First-principles data

formula  symmetry  case  expt.  theory  remark  result
FeThI5Cl  No. 1  -  -  r2SCAN+U  the magnetic order is undecided  maximum magnetic moment on an individual atom 3.61 μ_B; net magnetization 0.00 T; E(lowest non-FM order) − E(FM) 0.0 meV per magnetic atom
Pa2SbTe  Fm-3m  (331) surface  -  r2SCAN+rVV10  -  γ_surf 1.33 J/m^2
AgTaS3  Cmcm  -  -  HSE  -  computed E_g 0.39 eV
KYS2  No. 166  -  KYS2 (R-3m): band gap 4.01 eV (doped, band edge in photoluminescence excitation)  GW (G₀W₀@PBE)  -  computed E_g 3.74 eV
ThMo2O8  I4/m  -  -  r²SCAN  -  net magnetic moment μ 0.00 Bohr magnetons per atom
AlBP2  R3m  +1.6% uniaxial strain along [0001]  -  GGA-PBEsol  -  unit-cell edge length a 3.492 Å; c-axis length 18.13 Å; density 2.595 g/cm³; mean nearest-neighbour (NN) spacing 2.085 Å; minimum distance from B to its nearest neighbors 1.981 Å; maximum distance from B to its first-shell neighbors 2.110 Å
IrAlSi  No. 216  wavelength: 633, thickness: 10  -  PBEsol, from the optical spectrum  -  conduction-electron plasma energy 7.35 eV
Cs3AuSn4  Imm2  -  -  r2SCAN with spin-orbit coupling  -  r²SCAN spin-splitting energy ΔE at the VBM 29 meV; r2SCAN spin splitting at the conduction band minimum 20 meV; Rashba parameter at the conduction band minimum (r2SCAN) 0.37 eV Å; proportion of conduction band edge spin polarization along one axis, r2SCAN meta-GGA 92 %; r²SCAN-calculated overall uniaxial share of spin polarisation at the conduction band edge 89 %
Ti2W3  C2/m  (100) surface, 6.4 Å film  -  PET-OMAD-S (machine-learned potential)  -  γ_surf 3.36 J/m^2
Rb3YF6  No. 14  -  -  r²SCAN  -  centre of gravity of the occupied Rb p-orbital PDOS -6.73 eV; energy gap from the top of the Rb p band up to the bottom of the F p band 5.17 eV
SrInGaO4  No. 62  -  -  r²SCAN  -  density 5.32 g/cm³; energy relative to the most stable decomposition products 14 meV atom⁻¹; cohesive energy 4.96 eV/atom
hexagonal La2O2S (10-11)  -  thickness t = 12.4 Å  -  r²SCAN  -  surface IP 4.98 eV
LiMnPO4  Cmcm  -  LiMnPO4 (olivine, Pnma): ordered moment 5.2 μB (for Mn, neutron diffraction)  GGA-PBE  -  maximum magnetic moment on an individual atom 4.12 μ_B; net magnetization 0.00 T; E(lowest non-FM order) − E(FM) -42 meV per magnetic atom
LiFe6Si3Ge  No. 160  -  -  PW91  doubtful: it includes the strain energy of another functional's geometry  formation energy from the elements -0.30 eV/atom
CaLa2PtGe2 (10-1)  No. 11  -  -  r²SCAN  -  γ_surf 0.71 J/m^2
MnGa2O4  No. 227  -  -  PBEsol+DMFT at 600 K  -  magnetic-ion character at the poorer band edge in DMFT, set to 0 if gapless or if a wide band determines the gap 0.0 %; average long-lived magnetic moment of the Mn atoms from DMFT 4.8 μ_B